tetragonal BaGe<sub>3</sub>Mg<sub>4</sub> [#123]
functional: DFT (r2SCAN)
softest optical mode frequency at q = 0 (negative if unstable): 77.68 cm^-1
coefficient of linear expansion at 300 K averaged over the three principal axes: 14.77 ppm/°C
overall Grueneisen parameter (T = 300 K): 1.390
heat capacity at constant pressure (300 K): 191.12 J/(mol K)
standard entropy at 298.15 K: 262.80 J/(mol K)

orthorhombic Al<sub>2</sub>AsInP<sub>2</sub> [#44]
functional: DFT (PBEsol)
softest optical mode frequency at q = 0 (negative if unstable): 77.17 cm^-1
coefficient of linear expansion at 300 K averaged over the three principal axes: 3.605 ppm/°C
overall Grueneisen parameter (T = 300 K): 0.511
heat capacity at constant pressure (300 K): 131.04 J/(mol K)
standard entropy at 298.15 K: 162.84 J/(mol K)

orthorhombic AlNb [#65]
functional: DFT (r2SCAN)
softest optical mode frequency at q = 0 (negative if unstable): 186.5 cm^-1
coefficient of linear expansion at 300 K averaged over the three principal axes: 7.419 ppm/°C
overall Grueneisen parameter (T = 300 K): 1.513
heat capacity at constant pressure (300 K): 45.92 J/(mol K)
standard entropy at 298.15 K: 51.90 J/(mol K)

cubic Mo<sub>5</sub>Ta<sub>3</sub> [#229]
functional: DFT (r2SCAN)
softest optical mode frequency at q = 0 (negative if unstable): 141.8 cm^-1
coefficient of linear expansion at 300 K averaged over the three principal axes: 5.157 ppm/°C
overall Grueneisen parameter (T = 300 K): 1.613
heat capacity at constant pressure (300 K): 191.04 J/(mol K)
standard entropy at 298.15 K: 246.24 J/(mol K)

WC-type NNb, at 7.5 GPa
functional: DFT (PBEsol)
softest optical mode frequency at q = 0 (negative if unstable): 545.2 cm^-1
coefficient of linear expansion at 300 K averaged over the three principal axes: 3.691 ppm/°C
basal-plane linear expansion coefficient α<sub>⊥</sub> at 300 K: 3.879 ppm/°C
CTE ∥ c at 300 K: 3.316 ppm/°C
overall Grueneisen parameter (T = 300 K): 1.437
heat capacity at constant pressure (300 K): 35.88 J/(mol K)
measured: NNb (cubic, Fm-3m) at ambient pressure: linear thermal expansion coefficient 10.1 10⁻⁶/K (293 to 1273 K); NNb (phase not stated) at ambient pressure: linear thermal expansion coefficient 10.1 10⁻⁶/K (293 to 543 K), heat capacity 38.99 J/(mol K) (298.15 K)

trigonal ordered AlAs<sub>0.5</sub>Sb<sub>0.5</sub> [#156]
functional: DFT (PBEsol)
softest optical mode frequency at q = 0 (negative if unstable): 51.97 cm^-1
coefficient of linear expansion at 300 K averaged over the three principal axes: 3.558 ppm/°C
basal-plane linear expansion coefficient α<sub>⊥</sub> at 300 K: 3.922 ppm/°C
CTE ∥ c at 300 K: 2.830 ppm/°C
overall Grueneisen parameter (T = 300 K): 0.450
heat capacity at constant pressure (300 K): 45.08 J/(mol K)

Zr2PtRuSi2 [Pmn2_1]
functional: DFT (PBEsol)
softest optical mode frequency at q = 0 (negative if unstable): 98.82 cm^-1
coefficient of linear expansion at 300 K averaged over the three principal axes: 7.245 ppm/°C
overall Grueneisen parameter (T = 300 K): 1.827
heat capacity at constant pressure (300 K): 138.96 J/(mol K)
standard entropy at 298.15 K: 171.66 J/(mol K)

hexagonal BaSb [#187]
functional: DFT (PBEsol)
softest optical mode frequency at q = 0 (negative if unstable): 79.84 cm^-1
coefficient of linear expansion at 300 K averaged over the three principal axes: 13.52 ppm/°C
basal-plane linear expansion coefficient α<sub>⊥</sub> at 300 K: 11.31 ppm/°C
CTE ∥ c at 300 K: 17.93 ppm/°C
overall Grueneisen parameter (T = 300 K): 1.168
heat capacity at constant pressure (300 K): 49.84 J/(mol K)

tetragonal CaMgSn [#129]
functional: DFT (r2SCAN)
softest optical mode frequency at q = 0 (negative if unstable): 78.77 cm^-1
coefficient of linear expansion at 300 K averaged over the three principal axes: 15.88 ppm/°C
basal-plane linear expansion coefficient α<sub>⊥</sub> at 300 K: 16.93 ppm/°C
CTE ∥ c at 300 K: 13.79 ppm/°C
overall Grueneisen parameter (T = 300 K): 1.434
heat capacity at constant pressure (300 K): 72.87 J/(mol K)

cubic Al<sub>2</sub>CoRh [#225]
functional: DFT-LDA
softest optical mode frequency at q = 0 (negative if unstable): 222.9 cm^-1
coefficient of linear expansion at 300 K averaged over the three principal axes: 8.729 ppm/°C
overall Grueneisen parameter (T = 300 K): 1.841
heat capacity at constant pressure (300 K): 89.32 J/(mol K)
standard entropy at 298.15 K: 92.84 J/(mol K)

MgTi3N [Pm-3m]
functional: PET-OMAD-S (machine-learned potential)
softest optical mode frequency at q = 0 (negative if unstable): 210.8 cm^-1
coefficient of linear expansion at 300 K averaged over the three principal axes: 6.247 ppm/°C
overall Grueneisen parameter (T = 300 K): 1.080
heat capacity at constant pressure (300 K): 104.95 J/(mol K)
standard entropy at 298.15 K: 111.35 J/(mol K)

cubic F<sub>2</sub>Hg [#225]
functional: DFT (PBEsol)
softest optical mode frequency at q = 0 (negative if unstable): 186.8 cm^-1
standard entropy at 298.15 K: 103.47 J/(mol K)

orthorhombic ordered Hf<sub>0.5</sub>Ti<sub>0.5</sub>RuO<sub>4</sub> [#35]
functional: DFT (r2SCAN)
softest optical mode frequency at q = 0 (negative if unstable): 113.9 cm^-1
coefficient of linear expansion at 300 K averaged over the three principal axes: 4.162 ppm/°C
overall Grueneisen parameter (T = 300 K): 1.113
heat capacity at constant pressure (300 K): 115.26 J/(mol K)
standard entropy at 298.15 K: 106.62 J/(mol K)

tetragonal ordered PdS<sub>0.5</sub>Se<sub>0.5</sub> [#115]
functional: PET-OMAD-S (machine-learned potential)
softest optical mode frequency at q = 0 (negative if unstable): 107.1 cm^-1
coefficient of linear expansion at 300 K averaged over the three principal axes: 6.056 ppm/°C
overall Grueneisen parameter (T = 300 K): 0.742
heat capacity at constant pressure (300 K): 45.74 J/(mol K)
standard entropy at 298.15 K: 64.60 J/(mol K)

hcp Sr [#194]
functional: DFT (PBEsol)
softest optical mode frequency at q = 0 (negative if unstable): 41.60 cm^-1
coefficient of linear expansion at 300 K averaged over the three principal axes: 21.86 ppm/°C
basal-plane linear expansion coefficient α<sub>⊥</sub> at 300 K: 21.63 ppm/°C
CTE ∥ c at 300 K: 22.32 ppm/°C
overall Grueneisen parameter (T = 300 K): 0.970
heat capacity at constant pressure (300 K): 26.15 J/(mol K)
measured: Sr (Fm-3m): linear thermal expansion coefficient 22.5 10⁻⁶/K (298 K, CRC Handbook value), linear thermal expansion coefficient 22.5 10⁻⁶/K (298 K), Grüneisen parameter 0.93, heat capacity 26 J/(mol K) (298 K)

B5N3As2 [Imm2]
functional: DFT (r2SCAN)
softest optical mode frequency at q = 0 (negative if unstable): 185.4 cm^-1
coefficient of linear expansion at 300 K averaged over the three principal axes: 5.859 ppm/°C
overall Grueneisen parameter (T = 300 K): 1.433
heat capacity at constant pressure (300 K): 135.7 J/(mol K)
standard entropy at 298.15 K: 93.62 J/(mol K)

tetragonal Mo<sub>3</sub>Nb [#123]
functional: DFT (PBEsol)
softest optical mode frequency at q = 0 (negative if unstable): 171.0 cm^-1
coefficient of linear expansion at 300 K averaged over the three principal axes: 5.130 ppm/°C
basal-plane linear expansion coefficient α<sub>⊥</sub> at 300 K: 4.967 ppm/°C
CTE ∥ c at 300 K: 5.457 ppm/°C
overall Grueneisen parameter (T = 300 K): 1.604
heat capacity at constant pressure (300 K): 94.60 J/(mol K)

CdPbP2 [I-42d]
functional: PET-OMAD-S (machine-learned potential)
softest optical mode frequency at q = 0 (negative if unstable): 49.15 cm^-1
coefficient of linear expansion at 300 K averaged over the three principal axes: 2.866 ppm/°C
overall Grueneisen parameter (T = 300 K): 0.326
heat capacity at constant pressure (300 K): 92.52 J/(mol K)
standard entropy at 298.15 K: 146.84 J/(mol K)

GaAl3Sb4 [I-42m]
functional: PET-OMAD-S (machine-learned potential)
softest optical mode frequency at q = 0 (negative if unstable): 63.27 cm^-1
coefficient of linear expansion at 300 K averaged over the three principal axes: 3.431 ppm/°C
overall Grueneisen parameter (T = 300 K): 0.373
heat capacity at constant pressure (300 K): 184.40 J/(mol K)
standard entropy at 298.15 K: 276.32 J/(mol K)

cubic RuW<sub>3</sub> [#223]
functional: PET-OMAD-S (machine-learned potential)
softest optical mode frequency at q = 0 (negative if unstable): 80.23 cm^-1
coefficient of linear expansion at 300 K averaged over the three principal axes: 6.554 ppm/°C
overall Grueneisen parameter (T = 300 K): 2.210
heat capacity at constant pressure (300 K): 97.08 J/(mol K)
standard entropy at 298.15 K: 150.60 J/(mol K)

cubic Al<sub>2</sub>IrRh [#225]
functional: DFT (PBEsol)
softest optical mode frequency at q = 0 (negative if unstable): 181.1 cm^-1
coefficient of linear expansion at 300 K averaged over the three principal axes: 8.293 ppm/°C
overall Grueneisen parameter (T = 300 K): 2.032
heat capacity at constant pressure (300 K): 91.12 J/(mol K)
standard entropy at 298.15 K: 106.12 J/(mol K)

SrPd2As2 [I4/mmm]
functional: DFT (r2SCAN)
softest optical mode frequency at q = 0 (negative if unstable): 31.22 cm^-1
coefficient of linear expansion at 300 K averaged over the three principal axes: 18.58 ppm/°C
overall Grueneisen parameter (T = 300 K): 2.439
heat capacity at constant pressure (300 K): 127.25 J/(mol K)
standard entropy at 298.15 K: 213.95 J/(mol K)
measured: heat capacity 124 J/(mol K) (300 K, relaxation calorimetry)

marcasite FeTe2 [Pnnm]
functional: PET-OMAD-S (machine-learned potential)
softest optical mode frequency at q = 0 (negative if unstable): 102.6 cm^-1
coefficient of linear expansion at 300 K averaged over the three principal axes: 9.664 ppm/°C
overall Grueneisen parameter (T = 300 K): 1.577
heat capacity at constant pressure (300 K): 71.25 J/(mol K)
standard entropy at 298.15 K: 97.47 J/(mol K)
measured: heat capacity 17.621 cal/(mol K) (ε, 298 K), standard entropy 100.3 J/(mol K) (298 K)

tetragonal ordered In<sub>0.4</sub>Ga<sub>0.4</sub>Al<sub>0.2</sub>As [#119]
functional: DFT (PBEsol)
softest optical mode frequency at q = 0 (negative if unstable): 46.47 cm^-1
coefficient of linear expansion at 300 K averaged over the three principal axes: 4.516 ppm/°C
overall Grueneisen parameter (T = 300 K): 0.555
heat capacity at constant pressure (300 K): 46.64 J/(mol K)
standard entropy at 298.15 K: 70.52 J/(mol K)